DFT results

In2BNP2 (Cm)
functional: HSE06
remark: without LO-TO splitting
highest optical phonon frequency at Γ: 943 cm-1

beryllium oxide (BeO) (Pm-3n, no. 223), at 5 GPa
functional: r2SCAN
remark: without LO-TO splitting
highest optical phonon frequency at Γ: 1059 cm-1
experimental value: BeO (bromellite, P63mc) at ambient pressure: highest zone-centre phonon 1097 cm⁻¹ (Raman)

GeO (Imm2), at 4 GPa
functional: rVV10
remark: without LO-TO splitting
highest optical phonon frequency at Γ: 512 cm-1

Pb₃CdSSe₃ (Imm2, no. 44), -0.5% biaxial strain in the (001) plane
functional: r2SCAN+rVV10
remark: without LO-TO splitting
highest optical phonon frequency at Γ: 218 cm-1

CuCoF₄ (Cmmm, no. 65)
functional: r2SCAN+U
remark: has imaginary modes; without LO-TO splitting
highest optical phonon frequency at Γ: 530 cm-1

Ag₂HgSnS₂Te₂ (C2, no. 5)
functional: PET-MAD-S 1.6 (machine-learned potential)
remark: without LO-TO splitting
highest optical phonon frequency at Γ: 307 cm-1

AgTlTe (Pnma, no. 62)
functional: PBEsol
remark: without LO-TO splitting
highest optical phonon frequency at Γ: 142 cm-1

La₂RhGa (Amm2, no. 38)
functional: PBEsol
remark: without LO-TO splitting
highest optical phonon frequency at Γ: 168 cm-1

Si₃Ge₇ (R3m, no. 160), -2% biaxial strain in the (0001) plane
functional: r2SCAN
remark: without LO-TO splitting
highest optical phonon frequency at Γ: 499 cm-1

Ca₂PO₃N (Pnma, no. 62)
functional: r2SCAN
remark: has imaginary modes; without LO-TO splitting
highest optical phonon frequency at Γ: 1138 cm-1

PbPtBr₆ (C2/c, no. 15)
functional: r2SCAN+rVV10
remark: has imaginary modes; without LO-TO splitting
highest optical phonon frequency at Γ: 237 cm-1

Zn₃Al₂O₆ (R3m, no. 160)
functional: PBEsol
remark: without LO-TO splitting
highest optical phonon frequency at Γ: 725 cm-1

CaBiO₂(NO₃) (Imm2, no. 44)
functional: r2SCAN+rVV10
remark: has imaginary modes; without LO-TO splitting
highest optical phonon frequency at Γ: 1455 cm-1

IrRhCdPb (F-43m, no. 216)
functional: HSE06
remark: without LO-TO splitting
highest optical phonon frequency at Γ: 163 cm-1

Ge₂SeS (Pmc2₁, no. 26)
functional: r2SCAN+rVV10
remark: without LO-TO splitting
highest optical phonon frequency at Γ: 312 cm-1

CaAgF₄ (I4/mcm, no. 140)
functional: r2SCAN
remark: without LO-TO splitting
highest optical phonon frequency at Γ: 455 cm-1

InGa₂NSb₂ (Cm, no. 8)
functional: PET-MAD-S 1.6 (machine-learned potential)
remark: without LO-TO splitting
highest optical phonon frequency at Γ: 558 cm-1

Ba(C₂H₂O₄)(C₂O₄)·2H₂O (C2/c, no. 15)
functional: r2SCAN+rVV10
remark: without LO-TO splitting
highest optical phonon frequency at Γ: 3687 cm-1

La₃CSb (Pm-3m, no. 221)
functional: PBEsol
remark: without LO-TO splitting
highest optical phonon frequency at Γ: 274 cm-1

Zr₃Ti₃Te₄ (Amm2, no. 38), +2% uniaxial strain along [100]
functional: rVV10
remark: without LO-TO splitting
highest optical phonon frequency at Γ: 235 cm-1

In2S3 (R-3c), +4.5% shear strain between [0001] and [1-100]
functional: PBEsol
remark: without LO-TO splitting
highest optical phonon frequency at Γ: 345 cm-1
experimental value: unstrained In2S3 (beta, I41/amd): highest zone-centre phonon 368 cm⁻¹ (300 K, Raman)

Ga₂AlB₃N₂As₄ (Cm, no. 8)
functional: PET-MAD-S 1.6 (machine-learned potential)
remark: without LO-TO splitting
highest optical phonon frequency at Γ: 911 cm-1

Be₂Mg₂STe₃ (P-4m2, no. 115)
functional: vdW-DF3-opt1
remark: without LO-TO splitting
highest optical phonon frequency at Γ: 481 cm-1

MoP2 (Cmc21)
functional: r2SCAN
remark: without LO-TO splitting
highest optical phonon frequency at Γ: 536 cm-1